First-principles data

Q: What does r²SCAN give for Ti₇VN₈ in Fm3̄m?
A: The bulk modulus B0 is 290 GPa.

Q: What does r²SCAN+rVV10 give for Sr2PdAs2 in C2/m?
A: The bulk modulus B0 is 58 GPa.

Q: What does r²SCAN give for Na₄Ca₄Mn₈Sn₃Sb₅ in P4mm?
A: The bulk modulus B0 is 39 GPa.

Q: What does r²SCAN give for Sr₂Ir₃Sn in R3̄m?
A: The bulk modulus B0 is 127 GPa.

Task: estimate the r²SCAN result for GdIr₂B₂ in Fddd.
Answer: bulk modulus B0 208 GPa

Q: What does r²SCAN+rVV10 give for Tl₄GeS₄ in Cc?
A: The bulk modulus B0 is 23 GPa.

Task: estimate the PBEsol result for La₂PoTe in P4/mmm.
Answer: bulk modulus B0 58 GPa

Task: estimate the r²SCAN result for MnAgZn2 in P4/mmm.
Answer: bulk modulus B0 101 GPa

Q: What does r²SCAN give for ordered Hf₀.₈₇₅Ti₀.₁₂₅O₂ in P1̄?
A: The bulk modulus B0 is 203 GPa.

Task: estimate the r²SCAN+rVV10 result for Zn₃BeS₄ in I4̄2m.
Answer: bulk modulus B0 85 GPa

Task: estimate the r²SCAN result for pseudowollastonite-type strontium metagermanate.
Answer: bulk modulus B0 71 GPa
As measured, SrGeO3 (Pm-3m) has a bulk modulus of 194 GPa (powder X-ray diffraction in a diamond anvil cell).

Q: What does r²SCAN give for MgTiPt₆ in P4/mmm?
A: The bulk modulus B0 is 231 GPa.

Q: What does PBE+D3 give for rock-salt rubidium chloride?
A: The bulk modulus B0 is 16 GPa.
In the lab, it shows a bulk modulus of 15.6 GPa (ultrasonic).

Task: estimate the r²SCAN result for La5GeSi2 in I4/mcm.
Answer: bulk modulus B0 53 GPa

Task: estimate the r²SCAN+rVV10 result for La₁₂MgNi₆ in Im3̄.
Answer: bulk modulus B0 39 GPa

Q: What does r²SCAN give for AuSb2 in Pa-3?
A: The bulk modulus B0 is 81 GPa.